{"formula": "Ni₂AuIn", "sg": "P4/mmm", "xc": "DFT-HSE06", "lowest optical phonon at the zone centre (negative if imaginary) [cm⁻¹]": 100.1}
{"formula": "Mg2NF", "sg": "I41/amd", "xc": "DFT-r2SCAN", "electron Frohlich coupling": 1.55, "electron polaron binding [meV]": 108, "electron polaron mass [m_e]": 0.41, "hole Frohlich coupling": 3.88, "hole polaron binding [meV]": 283, "mean longitudinal polar phonon [meV]": 68}
{"formula": "RbKPdBr4", "sg": "Pmmm", "case": "at 1.5 GPa", "xc": "DFT-HSE06", "lowest optical phonon at the zone centre (negative if imaginary) [cm⁻¹]": 57.68}
{"formula": "NaAcPb2S4", "sg": "I4/mmm", "xc": "BEEF-vdW", "hole mass (harmonic mean over directions) [m_e]": 0.177}
{"formula": "CoNi", "sg": "C2/m", "xc": "DFT-r2SCAN", "states at the Fermi level per eV per atom of its element (Co 3d)": 0.85, "states at the Fermi level per eV per atom of its element (Ni 3d)": 0.57}
{"formula": "usovite-type Ba₂CaCuCr₂F₁₄", "xc": "r2SCAN+U", "rms displacement at 298 K (Cu, a) [Å]": 0.097, "rms displacement at 298 K (Cu, b) [Å]": 0.089, "rms displacement at 298 K (Cu, c) [Å]": 0.082, "rms displacement at 298 K (Cr, a) [Å]": 0.083, "rms displacement at 298 K (Cr, b) [Å]": 0.078, "rms displacement at 298 K (Cr, c) [Å]": 0.082}
{"formula": "(100) Ca₂MnTa₂O₈ surface", "sg": "C2/c", "case": "terminated by a half-occupied layer of Mn over O, from the bulk band edges", "xc": "r2SCAN+U", "surface ionization energy [eV]": 5.23}
{"formula": "Rh₂PdSb", "sg": "I4/mmm", "xc": "DFT-r2SCAN", "interband ε2 (0.5 eV)": 42, "interband ε2 (0.75 eV)": 35, "interband ε2 (1 eV)": 34, "interband ε2 (1.25 eV)": 36, "interband ε2 (1.5 eV)": 32, "interband ε2 (2 eV)": 20}
{"formula": "Cu₃Ni₄NbO₁₂", "sg": "Im3̄", "xc": "r2SCAN+U", "states at the Fermi level [per eV per atom]": 0.20}
{"formula": "Hf2MoC3", "sg": "P-3m1", "xc": "DFT-r2SCAN", "shear modulus [GPa]": 207, "Young's modulus [GPa]": 499, "Poisson ratio": 0.20, "density [g/cm³]": 11.6, "hydrostatic bulk modulus [GPa]": 280, "universal anisotropy index": 0.06}
{"formula": "RbZn₂AsH₂", "sg": "Cmcm", "xc": "DFT-r2SCAN", "electrons per atom (filled shells, Rb 4p)": 6.0, "band centre from the valence band top (filled shells, Rb 4p) [eV]": -11.44, "electrons per atom (filled shells, Zn 3d)": 10, "band centre from the valence band top (filled shells, Zn 3d) [eV]": -7.07, "electrons per atom (filled shells, As 4s)": 1.8, "band centre from the valence band top (filled shells, As 4s) [eV]": -9.63}
{"formula": "(213̄4) ZrNb₃O₆ surface", "sg": "R3̄", "case": "terminated by ZrNb₃O₆ over ZrNb₃O₆", "xc": "DFT-r2SCAN", "tensile surface stress averaged over directions [N/m]": 1.5}
{"formula": "Gd₂GeCl₂", "sg": "P3̄m1", "xc": "r2SCAN+rVV10", "electrons per atom (filled shells, Gd 5d)": 1.8, "band centre from the valence band top (filled shells, Gd 5d) [eV]": -2.75, "electrons per atom (filled shells, Gd 4f)": 7.1, "band centre from the valence band top (filled shells, Gd 4f) [eV]": -5.38, "electrons per atom (filled shells, Ge 4s)": 1.3, "band centre from the valence band top (filled shells, Ge 4s) [eV]": -7.66}
{"formula": "MgZnO₂", "sg": "P3m1", "xc": "PET-MAD-S 1.6 (machine-learned potential)", "energy relative to the P-6m2 structure [meV/atom]": 1.11}
{"formula": "CuAlSnS₄", "sg": "Imma", "xc": "DFT-r2SCAN", "isochoric specific heat at 298 K [J/(g K)]": 0.461}
{"formula": "Zr5Sb3N", "sg": "P63/mcm", "xc": "DFT-r2SCAN", "colour CIELAB (L*)": 76, "colour CIELAB (a*)": 4, "colour CIELAB (b*)": 1, "colour CIELAB (C*)": 4}
{"formula": "Y₃CoAl₃Sn₂", "sg": "P6̄2m", "xc": "DFT-r2SCAN", "mean Bader charge (Y) [e]": 1.55, "mean Bader charge (Co) [e]": -2.11, "mean Bader charge (Al) [e]": 0.47, "mean Bader charge (Sn) [e]": -1.99}
{"formula": "CsB3O5", "sg": "P212121", "case": "electrons", "xc": "HSE06+SOC", "Seebeck coefficient at 600 K (doping 1e+18 per cm³) [μV/K]": -505, "Seebeck coefficient at 600 K (doping 1e+19 per cm³) [μV/K]": -309, "Seebeck coefficient at 600 K (doping 1e+20 per cm³) [μV/K]": -132}
{"formula": "La6NiSn2", "sg": "Fm-3m", "xc": "DFT-PBEsol", "density of states within about 0.2 eV of the Fermi level [states/eV per atom]": 0.904, "shear modulus (Hill average) [GPa]": 25.75, "Young's modulus (Hill average) [GPa]": 64.53, "elastic constant C11 [GPa]": 71.76, "elastic constant C12 [GPa]": 29.43, "elastic constant C44 [GPa]": 29.36}
{"formula": "ScMo₂O₆", "sg": "P2₁", "xc": "r2SCAN+U", "mean Bader basin volume (Sc) [Å³]": 8.4, "mean Bader basin volume (Mo) [Å³]": 10.1, "mean Bader basin volume (O) [Å³]": 12.7}
{"formula": "CuHg₂InTe₄", "sg": "Cm", "xc": "DFT-PBEsol", "formation energy [eV per atom]": -0.16}
{"formula": "I4/m Hf5Te4(110) on Cmcm Sr2Ta2O7(010)", "xc": "r2SCAN+rVV10", "shortest distance across [Å]": 2.14, "interface dipole [eV]": 0.42}
{"formula": "Mg3RhPt2", "sg": "P-3m1", "case": "(10-10) surface, 3.8 Å film", "xc": "DFT (LDA)", "remark": "doubtful: it includes the strain energy of another functional's geometry", "surface energy [J/m²]": 1.87}
{"formula": "Ti₃MoSi₂", "sg": "Fmm2", "case": "ε_[010] = +1%, uniaxial", "xc": "MACE-MPA-0 (machine-learned potential)", "lowest optical phonon at the zone centre (negative if imaginary) [cm⁻¹]": 104.3}
{"formula": "ZrPd", "sg": "Pmma", "xc": "DFT-r2SCAN", "states at the Fermi level per eV per atom of its element (Zr 4d)": 1.26, "states at the Fermi level per eV per atom of its element (Pd 4d)": 0.27}
{"formula": "KBO₂ (potassium metaborate)", "sg": "R3̄c", "xc": "DFT-PBE", "volume [Å³ per atom]": 15.1, "lab value": "volume 14.37 Å³/atom (diffraction)"}
{"formula": "SrAl₄O₇ (strontium dialuminate)", "sg": "C2/c", "case": "copper on the aluminum site (Cu_Al) (site 2 of 2), on 1 of 16 sublattice sites", "xc": "r2SCAN+D3(BJ)", "theoretical widest gap near the Fermi level [eV]": 3.244, "theoretical gap between filled and empty levels [eV]": 0.800, "lab value": "SrAl4O7 (C2/c): optical gap 5.11 eV (powder, doped with 15% Dy3+, combustion synthesis, UV absorption)"}
{"formula": "Nb2O5", "sg": "Pbam", "xc": "a fit to the RPA's screening (on r2SCAN's bands)", "inverse range of the screening [Å⁻¹]": 1.36}
{"formula": "Ba₂Pd₂Cu₁₅", "sg": "R3̄m", "xc": "DFT-r2SCAN", "reflectance (450 nm) [%]": 53, "reflectance (550 nm) [%]": 54, "reflectance (633 nm) [%]": 60, "reflectance (650 nm) [%]": 61}
{"formula": "SrCuInS₃", "sg": "P2₁/m", "case": "conduction electrons", "xc": "HSE06+SOC", "highest power factor over relaxation time (with a coefficient of at least 100 microvolt per K, 300 K) [×10¹⁰ W/(m K² s)]": 2.1, "highest power factor over relaxation time (with a coefficient of at least 100 microvolt per K, 600 K) [×10¹⁰ W/(m K² s)]": 9.7}
{"formula": "SrTiO₃ (strontium titanate)", "sg": "R3̄c", "case": "conduction electrons", "xc": "r2SCAN+SOC", "Seebeck coefficient at 600 K (doping 1e+18 per cm³) [μV/K]": -711, "Seebeck coefficient at 600 K (doping 1e+19 per cm³) [μV/K]": -513, "Seebeck coefficient at 600 K (doping 1e+20 per cm³) [μV/K]": -317, "Seebeck coefficient at 600 K (doping 1e+21 per cm³) [μV/K]": -139}
{"formula": "FeCo₄Al₅", "sg": "P4/mmm", "xc": "DFT-r2SCAN", "mean Bader charge (Fe) [e]": -1.37, "mean Bader charge (Co) [e]": -2.07, "mean Bader charge (Al) [e]": 1.93}